crystal  space group  case  functional  remark  result  measured
lutetium pyrogermanate  C2/m  -  PBE  -  density 6.54 g/cm³; cohesive energy 5.97 eV/atom  -
KPtPb2  R-3m  -  r2SCAN+rVV10  -  density 8.96 g/cm³; cohesive energy 3.58 eV/atom; states at Fermi level 0.302 per eV per atom  -
CuIr  P4/mmm  -  PBEsol  -  volume 12.9 Å³/atom  -
RbGdPt6B2  P6/mmm  -  r2SCAN  -  density 11.26 g/cm³; cohesive energy 5.66 eV/atom; states at Fermi level 0.28 per eV per atom  -
colquiriite-type LiSrGaF6  -  -  HSE06  -  calculated band gap 9.01 eV  -
MnGeF6  Fm-3m  -  r2SCAN+U+rVV10  -  density 3.41 g/cm³; energy above competing phases 33 meV/atom  -
Si2CS2  I-4m2  -  HSEsol  -  magnetic moment 0.00 μB/atom  -
chromium nitride  R-3m  -  r2SCAN  -  calculated band gap 0.46 eV  -
PbCu2Cl6  P21  -  r2SCAN+rVV10  -  density 4.14 g/cm³; energy above competing phases 45 meV/atom; cohesive energy 3.12 eV/atom  -
wurtzite germanium carbide  -  -  B3LYP  -  calculated smallest direct gap 4.737 eV  -
ZrWTi2C4  I-4m2  -  PET-MAD-S 1.6 (machine-learned potential)  -  bulk modulus 247 GPa  -
Na2Ca3V2F12  C2/m  -  r2SCAN+U  -  density 3.14 g/cm³; energy above competing phases 42 meV/atom  -
Ba2CrRuO6  P-6m2  -  r2SCAN+U  -  density 6.46 g/cm³  -
lanthanum monosulfide  P63/mmc  -  r2SCAN  -  resistivity from phonons at 300 K (in the basal plane) 53.47 μΩ cm; resistivity from phonons at 300 K (along c) 26.93 μΩ cm; electron-phonon coupling constant λ 0.447; electrons' mean free path at 300 K 5.822 nm  LaS (Fm-3m): resistivity = 25 μΩ cm (295 K)
KNaMoO4  Fdd2  -  r2SCAN  -  electron self-trapping energy 0.99 eV; depth of the self-trapped electron's level 2.23 eV; depth of the level of an electron self-trapped on Mo 2.23 eV  -
V7S8  P-3m1  no spin  PBE  -  formation energy -0.92 eV/atom  -
ZrTaCH  P-3m1  -  PBE  -  magnetic moment 0.00 μB/atom  -
potassium calcium fluoride fluoroperovskite  Pm-3m  -  PBEsol  without LO-TO splitting  highest zone-center phonon 429 cm-1  -
(PHICl)(PHI2)  P1  -  r2SCAN+D4  -  volume 27.9 Å³/atom  -
Ge7Si5  P31m  -  r2SCAN+rVV10  -  hole mass in the heaviest direction 0.52 mₑ; holes' distance to the next band at their edge 0.00 eV; electrons' least distance to the next band, among the states near their edge 0.29 eV; holes' least distance to the next band, among the states near their edge 0.00 eV; complexity factor of the electrons 2.0  -
IrTe2Cl  P21/c  -  r2SCAN+rVV10  -  density 7.99 g/cm³; energy above competing phases 21 meV/atom; cohesive energy 4.01 eV/atom  -
CaSnSiO5  P-1  -  HSE06  -  calculated least direct gap 5.41 eV  -
CaMnO3  Pnma  -  r2SCAN+U  -  volume 10.3 Å³/atom  -
cadmium hydroxyfluoride  Pmn21  -  r2SCAN  -  density 5.36 g/cm³; energy above competing phases 9 meV/atom; cohesive energy 3.47 eV/atom  -